| compound | symmetry | case | observed | functional | remark | mean atomic volume [Å³/atom] |
|---|---|---|---|---|---|---|
| Ti₃MoAl₈ | Imm2, #44 | uniaxial [100] strain of -3% | - | EAM (force field) | - | 17.0 |
| rock-salt sodium bromide | - | - | volume = 26.65 Å³/atom (305 K, diffraction) | revTPSS | - | 26.9 |
| FeCoAlSi | F4̄3m, #216 | - | - | r²SCAN | - | 10.7 |
| Na₂Nb₃S₆Te | P6̄2m, #189 | - | - | PET-OMAD-S (machine-learned potential) | - | 20.4 |
| LiMoO₃ | R3c, #161 | - | - | r²SCAN | - | 10.2 |
| BaYbCdSb₂ | Cmc2₁, #36 | - | - | r²SCAN+rVV10 | - | 32.2 |
| Pd₃Bi₂Se₂ | C2/m, #12 | - | - | r²SCAN | - | 22.3 |
| Zr₃Cu₄Zn | P4/mmm, #123 | treated as non-magnetic | - | r²SCAN | - | 16.0 |
| NaBaZrBiO6 | I-4m2 | - | - | MACE-MPA-0 (machine-learned potential) | - | 15.1 |
| BaCaAs | I4/mmm | - | - | r²SCAN+rVV10 | - | 32.0 |
| stishovite (SiO2) | P42/mnm | - | volume = 7.76 Å³/atom (diffraction) | GGA-PBEsol | - | 7.9 |
| Pb₂CdTe₃ | P3̄m1, #164 | - | - | r²SCAN | - | 32.5 |
| Ni₃Sn₂P₂ | R3̄m, #166 | - | - | PET-MAD-S 1.6 (machine-learned potential) | - | 15.6 |
| Sr₄Ge₄SeS₇ | P2₁, #4 | - | - | r²SCAN+rVV10 | - | 23.9 |
| Li₂RhAs | F4̄3m, #216 | - | - | r²SCAN | - | 13.0 |
| AlNi | R3̄m, #166 | - | AlNi (Pm-3m): volume = 11.96 Å³/atom (diffraction) | EAM (force field) | doubtful: it relaxed to a cell whose proportions differ from the given one's by over 8% | 13.8 |
| Li3CrMnP2 | Pccm | - | - | r²SCAN | - | 14.2 |
| HfNb₂CN₂ | P3̄m1, #164 | - | - | PW91 | - | 11.3 |
| SrAg₂Sn₂ | I4/mmm, #139 | - | volume = 25.58 Å³/atom (diffraction) | r²SCAN+rVV10 | - | 25.2 |
| C15 MgZn2 | Fd-3m | - | MgZn2 (P63/mmc): volume = 16.23 Å³/atom (diffraction) | r²SCAN | - | 16.1 |
| Na₃Ag₃Bi₂ | R3̄m, #166 | - | - | r²SCAN+rVV10 | - | 26.0 |
| Ba2Si | Pnma | - | - | PET-OMAD-S (machine-learned potential) | - | 36.2 |
| Rb₂ThH₆ | P6̄2m, #189 | - | - | r²SCAN | - | 17.4 |
| KCu₂Se₂ | I4/mmm, #139 | - | KCu2Se2 (Fmmm): volume = 21.91 Å³/atom (diffraction) | LDA | - | 19.7 |